First-principles data

PBE+D4 gives Ga2AlPSb2 (I-4m2, no. 119) an electron effective mass m* of 0.18 m₀. DFT-LDA gives ordered Al0.5Ga0.5N (R-3m, no. 166) (in the ScGaN2 lattice) an electron effective mass m* of 0.28 m₀. DFT (PBE) predicts that perovskite potassium metatantalate (under 20 GPa pressure) has an electron effective mass m* of 0.38 m₀. Experiment gives KTaO3 (Pm-3m) an electron mass of 0.5 m_e (density-of-states, degenerate n-type, Schottky barrier tunnelling). r2SCAN meta-GGA gives Pb2InNb3O10 (Pmc21, no. 26) an electron effective mass m* of 0.69 m₀. DFT (PBE) predicts that LiF (Fm-3m) (+1% biaxial strain in the (111) plane) has an electron effective mass m* of 0.84 m₀. DFT (PBE) gives BeCdZnTe3 (P3m1, no. 156) an electron effective mass m* of 0.11 m₀. DFT (PBEsol) predicts that ordered Sc0.8In0.2N (Immm, no. 71) (biaxially strained by +1.5% in the (100) plane, cell otherwise fixed) (remark: doubtful: the differences between the cells may be largely numerical noise or rounding) has an electron effective mass m* of 0.30 m₀. rSCAN gives wurtzite indium monophosphide (P63mc, no. 186) an electron effective mass m* of 0.08 m₀. In the lab, InP (P63mc) shows an electron mass of 0.078 m_e (nanostructure, along c, magneto-photoluminescence up to 29 T).